Computed values

compound; space group; system; theory; remark; result; experiment
Nb3In; Pm-3n; at 12 GPa; DFT-r2SCAN; -; "cell parameter a 5.195 Å; calculated density 9.324 g cm⁻³; average nearest-neighbor distance ⟨dNN⟩ 2.674 Å; minimum distance from In to its nearest neighbors 2.904 Å; distance from indium to the furthest atom in its first coordination sphere 2.904 Å; volume change -6.345 %"; Nb3In (A15, Pm-3n) at ambient pressure: a = 5.303 Å
monoclinic Li3Bi2ScS6; #12; -; DFT-r2SCAN; -; "minimum Sc–S interatomic distance 2.62 Å; minimum Li–S interatomic distance 2.67 Å; minimum Bi–S interatomic distance 2.79 Å"; -
monoclinic MnGe23O48; #5; -; r2SCANh; -; volume per atom 13.6 Å³ per atom; -
Ba4PtP; -; (001) film, approximately 10 Å thick, indexed in the ordered unit cell, with Au on the outermost Pt sites; DFT-HSE06; -; calculated bandgap energy 0.00 eV; -
triclinic Li2Mg2Si4O11; #2; -; DFT-r2SCAN; -; "energy above the convex hull 13 meV per atom; atomization energy per atom 5.92 eV atom⁻¹; calculated density 2.86 g cm⁻³"; -
(110) monoclinic MgMnGe2O6 surface; #15; O-terminated, with Mn beneath; r2SCAN+U; -; surface formation energy 0.83 J m-2; -
Sc4Nb2Sn3C3; C2/c; -; DFT-r2SCAN; -; calculated band gap with SOC 0.00 eV; -
monoclinic Y3Ag4Zn2; #12; -; DFT-r2SCAN; -; "CIE 1976 lightness 85; CIELAB a* (+ red, − green) -3; b* value 18; CIELAB chroma 18"; -
monoclinic Ba3SeS2; #15; -; DFT-HSE06; -; "calculated smallest valence-to-conduction band separation at the same k-point 3.12 eV; calculated band gap with SOC 2.88 eV"; -
hexagonal V3Sb2S6; #193; -; DFT-r2SCAN; metallic, and in good metals electrons carry most of the heat; "Pugh ratio (K/G) 1.91; longitudinal sound velocity 4.58 km s⁻¹; sound velocity vT (shear mode) 2.54 km s⁻¹; average sound velocity 2.83 km s⁻¹; Debye temperature 310 K; minimum lattice thermal conductivity 0.73 W/(m K)"; -
tetragonal dipotassium selenate; #139; -; MACE-MPA-0 (machine-learned potential); -; volume per atom 16.1 Å³ per atom; K2SeO4 (Pnma): volume = 17.19 Å³/atom (diffraction)
tetragonal Cu2MnHfS4; #121; -; DFT-r2SCAN; -; "in-plane electron effective mass m*ab 1.5 m_e; me* along c 1.5 m_e"; -
CuAl2-type Zr2Ni; -; Ni and Zr on each other's sites, charge: 0; DFT-r2SCAN; -; E_f (close antisite pair) 1.93 eV; -
tetragonal AgMg2GaS4; #121; -; Boltzmann equation in r2SCAN; -; "Wigner coherence term as a fraction of the total lattice thermal conductivity at 300 K (r2SCAN, Boltzmann transport) 4.52 %; ratio of maximum to minimum directional lattice thermal conductivity at 300 K from the Boltzmann transport equation with the r2SCAN functional 1.16; lattice thermal conductivity along the least conductive direction at 300 K (BTE, r2SCAN) 3.19 W/(m K); mean phonon Γ/ω (r2SCAN, 300 K) 2.0 %; lattice thermal conductivity (κxx + κyy + κzz)/3 at 300 K (r2SCAN, BTE) 3.52 W/(m K)"; -
trigonal Ba3SrFe2S9; #156; -; WC; "not the ground state; doubtful: it includes the strain energy of another functional's geometry"; formation energy per atom -1.25 eV atom⁻¹; -
Pb2Y2O7; Fd-3m; temperature: 300, grain: 50; Boltzmann equation in PET-MAD, on a structure that the potential relaxed and DFT didn't; -; mean LTC in 50 nm grains at 300 K from Boltzmann transport calculations using a machine-learned force field 2.49 W/(m K); -